DFT results

Compound	Symmetry	System	Method	Remark	Result	observed
orthorhombic iodine	Cmce, #64	-	r²SCANh	-	computed band gap 1.7 eV	band gap 1.3 eV
RbSb2	C2/m, #12	substitutional germanium on the antimony site (Ge_{Sb}), Wyckoff 4i, at 0.1 0 0.61 in direct coordinates	r²SCAN+rVV10 with HSE06 band edges	-	no. of unpaired electrons for defect charge 0 1; no. of unpaired electrons for defect charge -1 0.00	-
Ni2ZrSrAs2	P6_3/mmc, #194	-	r2SCAN	-	ρλ along the worst axis 221 ×10⁻¹⁶ Ω m²	-
GaIn2As2Sb	Pmm2, #25	substitutional phosphorus on the arsenic site (P_{As}) (site 3 of 4), 1 out of 8	PBEsol	-	computed highest occupied to lowest unoccupied eigenvalue gap 0.000 eV	-
Hg3Cd3SSe5	P3m1, #156	-	WC	doubtful: it includes the strain energy of another functional's geometry	formation energy per atom -0.4 eV/atom	-
Zr6GaAl	P-6m2	-	r2SCAN	-	300 K lattice-scattering resistivity in the basal plane 97.11 micro-ohm cm; phonon resistivity ρph parallel to c at T = 300 K 36.62 micro-ohm cm; electron-phonon coupling parameter 0.621; electron mean free path at 300 K 6.491 nm	-
ZnCuIr2	C2/m, #12	-	r2SCAN	-	main component Vzz of the EFG tensor at Cu -4.08 ×10²¹ V/m²; EFG asymmetry parameter η at the Cu site 0.27; modulus of the copper nuclear quadrupole coupling e²Qq/h 21.7 MHz; frequency of the uppermost Cu NQR line 11.0 MHz; main component Vzz of the EFG tensor at Zn -6.93 ×10²¹ V/m²; EFG asymmetry parameter η at the Zn site 0.05	-
NiFe3V2(PO4)6	P1	-	r²SCAN+U	-	K/μ 3.88; speed of sound (longitudinal) 7.66 km/s; sound velocity vT (shear mode) 3.35 km/s; mean sound speed 3.79 km/s; TD 496 K; minimal lattice thermal conductivity (k_min) 1.6 W m⁻¹ K⁻¹	-
C-type promethium oxide	-	evaluated at temperature T = 600 K	r2SCAN	-	percentage ratio of third-order to harmonic forces under classical thermal sampling 21; four-phonon scattering as a percentage of all scattering of heat-carrying phonons 5; off-diagonal contribution to lattice thermal conductivity in percent 16	-
rutile TiO2	P42/mnm	interstitial P, in the growth that favours it most	r²SCAN with HSE06 band edges	further charges may be stable	ΔHf (EF = E_VBM + Eg/2) -4.53 eV	-
ZnBaSbH	P4/nmm, #129	-	r2SCAN	-	theoretical density 5.64 g/cm3	-
MgSr2TeO6	C2/m, #12	magnesium-on-strontium antisite (Mg_{Sr})	r²SCAN with HSE06 band edges	-	emission FWHM at 300 K for electron capture in charge state +1 0.66 eV	-
CdTa(BF4)F6	P21/c	-	r2SCAN	-	main component Vzz of the EFG tensor at B 0.082 ×10²¹ V/m²; EFG asymmetry parameter η at the B site 0.65; modulus of the boron nuclear quadrupole coupling e²Qq/h 0.081 MHz; frequency of the uppermost B NQR line 0.043 MHz	-
wurtzite-derived orthorhombic zinc tin nitride	Pna2_1, #33	-	r2SCAN	-	incompressibility 151 GPa	-
SrSi2O5	Cmce, #64	-	r2SCAN	-	modulus of rigidity 83 GPa; E 207 GPa	-
Ca3K2F8	C2/m, #12	-	HSE06	-	computed band gap 8.5 eV	-
CdZn3Mg2S2Se4	P1, #1	under biaxial strain of -1.5% in the (100) plane	HSE06	-	unit-cell edge length a 6.738 Å; lattice parameter b 6.937 Å; c-axis lattice parameter 6.957 Å; theoretical density 4.342 g/cm3; mean nearest-neighbour (NN) spacing 2.410 Å; shortest Mg nearest-neighbour distance 2.418 Å	-
MoTa2O6	P4_2/mnm, #136	-	r²SCAN+U	-	main component Vzz of the EFG tensor at Ta 5.82 ×10²¹ V/m²; EFG asymmetry parameter η at the Ta site 0.51; modulus of the tantalum nuclear quadrupole coupling e²Qq/h 446 MHz; frequency of the uppermost Ta NQR line 93.0 MHz; main component Vzz of the EFG tensor at Mo 8.83 ×10²¹ V/m²; EFG asymmetry parameter η at the Mo site 0.14	-
Pt2HoSi(100) slab	Pnma, #62	outermost layer Ho, subsurface Si	r2SCAN	-	tensile surface stress τ averaged over in-plane directions 1.8 N/m	-
Bi14O16(SeO4)5	C2	-	r²SCAN shifted to the HSE06 gap + spin-orbit coupling	-	RI (λ = 589 nm, ⊥ ab plane) 2.25; refractive index n along [010] at λ = 589 nm 2.32; index of refraction along a at a wavelength of 589 nm 2.35	-
24R-silicon carbide	-	silicon-site vacancy (V_{Si}), at (0, 0, 0.71) on Wyckoff site 3a, growth optimized to form this defect	r²SCAN with HSE06 band edges	-	ΔHf (EF = E_VBM + Eg/2) 6.03 eV	-
AmSr2K3O6	C2/m, #12	-	r2SCAN	-	Am-projected spin moment magnitude from a calculation with spin-orbit coupling 3.86 Bohr magnetons; total spin magnetization with SOC 3.87 μB per formula unit	-
Nb3S4	P63/m	at 300 K	r2SCAN	-	median heat-carrier speed in the most thermally conductive direction 2.2 km/s; median τph (heat carriers, highest-κ direction) 13 ps	-
PtCaSi(100) slab	Pnma, #62	outermost layer Ca, subsurface Si	r2SCAN	-	vacuum work function 2.3 eV	-
Sn7In	P-43m, #215	-	r2SCAN	-	mean atomic volume 35 Å³/atom	-
fcc Cu (110)/orthorhombic Si2CN4 (100)	-	-	r²SCAN+rVV10	-	minimum distance across the interface d_min 2.12 Å; interface dipole -0.416 eV	-
cesium iodate	R3m, #160	-	r²SCANh	-	net magnetic moment μ 0.0 μ_B/atom	-
Hf3CrSe8	R-3m, #166	evaluated at temperature T = 300 K	r²SCAN+rVV10	metallic, and in good metals electrons carry most of the heat; the lattice part leaves out scattering by electrons, so may be too high	lattice contribution to the thermal conductivity along a within one grain of size 100 nm 4.0 W m⁻¹ K⁻¹; grain-interior phonon thermal conductivity parallel to b at 100 nm grain size 4.0 W m⁻¹ K⁻¹; κL ∥ c (within one 100 nm grain) 0.81 W m⁻¹ K⁻¹	-
ordered Cd0.25Zn0.75Se	Amm2, #38	-	r²SCAN+rVV10 and r²SCAN	signs depend on the cell's orientation	piezo coefficient d15 -3.3 pC/N; piezo coefficient d24 2.8 pC/N; piezo coefficient d31 -1.0 pC/N; piezo coefficient d32 1.4 pC/N; piezo coefficient d33 -0.6 pC/N	-
MgBaSi	P4/nmm, #129	-	r2SCAN	-	electronic density of states at the Fermi level N(EF) 0.085 per eV per atom	-
MgY2Se4 spinel	-	interstitial yttrium (Y_{i})	DD-RSH-CAM	further charges may be stable	transition level ε(2+/3+) measured from the VBM 2.04 eV; transition level ε(2+/3+) measured down from the CBM 0.62 eV; transition level ε(+/2+) measured from the VBM 2.42 eV; transition level ε(+/2+) measured down from the CBM 0.24 eV; transition level ε(0/+) measured from the VBM 2.63 eV; transition level ε(0/+) measured down from the CBM 0.04 eV	-
calcium selenogallate	I422, #97	calcium-site vacancy (V_{Ca})	HSE06	further charges may be stable	transition level ε(2-/0) measured from the VBM 0.69 eV; transition level ε(2-/0) measured down from the CBM 1.94 eV	-